First-principles data

hemimorphite (Zn<sub>4</sub>Si<sub>2</sub>O<sub>7</sub>(OH)<sub>2</sub>·H<sub>2</sub>O) by r2SCAN+rVV10 -> density ρ 3.52 g/cm³, signed distance to the hull of all other phases (positive above) 17 meV per atom, cohesive energy of the solid 4.62 eV/atom; vs measured: density 3.45 g/cm³ (hemimorphite, specific gravity)
cobalt selenide (Co<sub>5</sub>Se<sub>6</sub>) in R-3, double counting: fixed, kelvin: 600 by PBEsol+DMFT at 600 K with a fixed double counting, paramagnetic -> DMFT-calculated electronic gap of the paramagnet 0.0 eV, correlation-induced mass enhancement calculated with DMFT 2.0, linear specific-heat coefficient γ (DMFT, per f.u.) 53.8 mJ/(mol K²), maximum persistent local magnetic moment along one axis in the paramagnetic state (DMFT) 0.8 Bohr magnetons, largest DMFT instantaneous on-site magnetic moment (z component) 1.60 Bohr magnetons
AsIn<sub>2</sub>P in Ima2 by MACE-MPA-0 (machine-learned potential) -> formation energy per atom -0.24 eV/atom
rock-salt strontium monoxide, (001) biaxial strain, ε<sub>∥</sub> = +2.25%, ε<sub>⊥</sub> = 0 by GW (G0W0@PBE) -> computed smallest direct gap 5.053 eV; vs measured: unstrained SrO (NaCl type, Fm-3m): smallest direct gap 5.79 eV (single crystal, 2 K, direct gap at X point)
technetium hydride (Tc<sub>4</sub>H<sub>3</sub>) in Fd-3m by r²SCAN -> mean atomic volume 9.1 Å³ per atom
La<sub>4</sub>O<sub>4</sub>SSe in C2/m by PBE -> formation energy per atom -3.13 eV/atom
marcasite-type RuAs2 in Pnnm by PBE -> mean atomic volume 17.2 Å³ per atom; vs measured: volume 16.61 Å³/atom (diffraction)
TaCoPb$_{2}$O$_{6}$ in Fm-3m, #225 by r2SCAN+U -> density ρ 10.38 g/cm³, signed distance to the hull of all other phases (positive above) 107 meV per atom